orthorhombic Ba5As2O2 (Fmmm, #69)
functional: r²SCAN+SOC
energy separation of the spin-split valence bands: 0.00 meV
valence-band spin-splitting strength αv: 0.00 eV Å
conduction band spin-splitting energy: 0.00 meV
coefficient α of the linear-in-k spin splitting in the conduction band: 0.00 eV Å

hexagonal Bi2CrSc6 (P-62m, #189)
functional: DFT (r2SCAN)
6p orbital population per Bi atom (occupied states): 4.1
occupied Bi 6p band centre relative to EF: -3.11 eV

hexagonal V12Zr2P7 (P-6, #174)
functional: DFT (r2SCAN)
minimum V–P interatomic distance: 2.34 angstrom
minimum Zr–P interatomic distance: 2.74 angstrom

monoclinic CuSrKH4 (P21/m, #11)
functional: r²SCAN+SOC
electronic band gap at the r2SCAN+SOC level: 2.83 eV

monoclinic ZrMnS3 (P21/m, #11)
functional: DFT (PBEsol)
lattice constant a: 6.981 angstrom
b lattice parameter: 3.534 angstrom
c: 7.247 angstrom
density ρ: 4.516 g/cm^3
mean NN distance: 2.472 angstrom
β (conventional cell): 94.46 °

rhombohedral CuGePS (R3m, #160)
functional: vdW-DF3-opt2
atomic volume: 18.8 Å^3/atom

rhombohedral YLaSb2 (R-3m, #166)
functional: r²SCAN+rVV10
abs. cross section per particle volume (small sphere in water, 400–700 nm): 12 μm²/μm³
abs. cross section per particle volume (small sphere in water, 700–1350 nm): 4.8 μm²/μm³

orthorhombic I (Cmce)
functional: r²SCANh
calculated bandgap: 1.72 eV
lab value: band gap 1.3 eV

κ-NiW4Hf9
functional: DFT (r2SCAN)
minimum Hf–Ni interatomic distance: 2.57 angstrom
closest W–W contact distance: 2.69 angstrom
minimum Hf–W interatomic distance: 2.90 angstrom

cubic Al2Ta3C (P4132, #213)
functional: DFT (r2SCAN)
abs. cross section per particle volume (small sphere in water, 400–700 nm): 12 μm²/μm³
abs. cross section per particle volume (small sphere in water, 700–1350 nm): 4.3 μm²/μm³

SnGeS3 (P21/c)
functional: r²SCAN+rVV10 and r²SCAN
Fröhlich electron-phonon coupling parameter for holes: 2.16
polaron binding energy Ep (holes): 47 meV
polaron-renormalized hole effective mass: 1.2 m₀
⟨ħω_LO⟩: 21 meV

Sr2CoTaO6 (Fm-3m), at 600 K
functional: r²SCAN+U
volumetric specific heat at constant volume: 3.28 MJ/(m³ K)

Mg2Si2AsP3 (C2)
functional: DFT (r2SCAN)
highest polar LO phonon frequency: 508 cm⁻¹

monoclinic InCuCsCl6 (C2, #5)
functional: r²SCAN+rVV10
energy above the hull (EAH): 51 meV atom⁻¹
E_coh: 3.15 eV/atom
density ρ: 3.15 g/cm^3

trigonal Co2AgK3Br8 (P-3m1, #164)
functional: r²SCAN+U+rVV10
hole effective mass in the ab plane: 1.2 m₀

La4Si2O7Se3 (I41/amd), Se vacancy, site 4a at 0 0.75 0.12
functional: r²SCAN with HSE06 band edges
remark: further charges may be stable
PL FWHM (300 K, hole capture, initial charge +1): 0.49 eV

tetragonal Ga6AuLa (P4/mmm, #123), (100)-plane biaxial strain: +1%
functional: DFT (r2SCAN)
remark: without LO-TO splitting
ω_max(Γ): 246 cm⁻¹

tetragonal NiSr2SbN (P4/mmm, #123)
functional: DFT (r2SCAN)
formation energy from the elements: -0.79 eV/atom

interface of ZnTe0.8125S0.1875 with AlSb0.4375As0.5625 (substrate: InP(110))
functional: HSE06+SOC
remark: this method failed a lab check: barrier for electrons
conduction-band offset (AlSb0.4375As0.5625 minus ZnTe0.8125S0.1875): -0.145 eV

PtPd6Cu (Fm-3m)
functional: EAM (force field)
VRH shear modulus G: 56.84 GPa
VRH Young's modulus: 154.7 GPa
C11: 228.0 GPa
C12: 163.5 GPa
C44: 83.05 GPa
VRH Poisson's ratio: 0.361

4H-tin disulfide (P63mc, #186), (0001)-plane biaxial strain: +1.5%
functional: DD-RSH-CAM
calculated bandgap: 2.25 eV
lab value: unstrained SnS2 (4-layer polytype, P63mc): band gap 2.22 eV (optical absorption)

SrCu3Ag2 (Imm2)
functional: MS-B86bl
formation energy from the elements: 0.06 eV/atom

triclinic MnC6H2O4N2·2H2O (P-1, #2)
functional: r²SCAN+rVV10
energy above the hull (EAH): 161 meV atom⁻¹
E_coh: 5.06 eV/atom
density ρ: 2.17 g/cm^3

ScMgAu4 (C2/m)
functional: DFT (r2SCAN)
elastic constant C11: 199 GPa
elastic constant C12: 101 GPa
elastic constant C13: 90.4 GPa
elastic constant C22: 132 GPa
elastic constant C23: 104 GPa
elastic constant C33: 143 GPa

tetragonal ScInP2O8 (I-4m2, #119)
functional: DFT (r2SCAN)
centre of the most intense infrared absorption band: 974 cm⁻¹
intensity of the strongest IR band: 4181 km/mol
ΣI_IR: 10280 km/mol
highest polar LO phonon frequency: 1193 cm⁻¹

Sc4AgNi2Zn (R-3m)
functional: HISS
calculated bandgap: 0.00 eV

rhombohedral ordered Sc0.5Al0.5N (R-3m, #166), external pressure of 5 GPa
functional: DFT (r2SCAN)
minimum optical phonon frequency ω_min at the Γ point (imaginary modes negative): 234.7 cm⁻¹
isotropic average of the lattice thermal conductivity tensor at room temperature: 33.19 W/(m K)
lattice thermal conductivity perpendicular to the c axis at room temperature: 32.85 W/(m K)
c-axis phonon thermal conductivity κph at room temperature: 33.87 W/(m K)
mean κ_lat of the monoisotopic crystal at room temperature: 33.20 W/(m K)

Eu(OH)3 (P63/m)
functional: DFT (r2SCAN)
modulus of elasticity in shear: 26.4 GPa
modulus of elasticity: 70.9 GPa
Poisson coefficient: 0.34
density ρ: 5.28 g/cm^3
bulk modulus −V(∂P/∂V): 71.9 GPa
AU: 0.78
lab value: density 5.37 g/cm³

monoclinic Sn3S4 (C2/m, #12), (100) slab
functional: r²SCAN+rVV10
remark: perhaps lowered by a distortion
specific surface energy: 0.26 J/m2

IrO2(110)/GaTe monolayer
functional: r²SCAN+rVV10 with HSE06 band edges
remark: this method failed a lab check: a barrier's change between two contacts, against spectra
electron barrier height: 1.253 eV
hole barrier height: 0.869 eV

orthorhombic Pt2PdSrO6 (Cmmm, #65)
functional: DFT (r2SCAN)
energy above the hull (EAH): 1 meV atom⁻¹
E_coh: 4.61 eV/atom
density ρ: 9.18 g/cm^3
DFT+SOC formation energy: -1.202 eV/atom

monoclinic TaRb2F2Br4 (C2/m, #12), (110) slab, thickness t = 11.9 Å
functional: DFT (r2SCAN)
mean NN distance: 2.470 angstrom
distance between the top and bottom atomic planes of the slab: 9.612 angstrom
minimum distance between any two atoms: 1.915 angstrom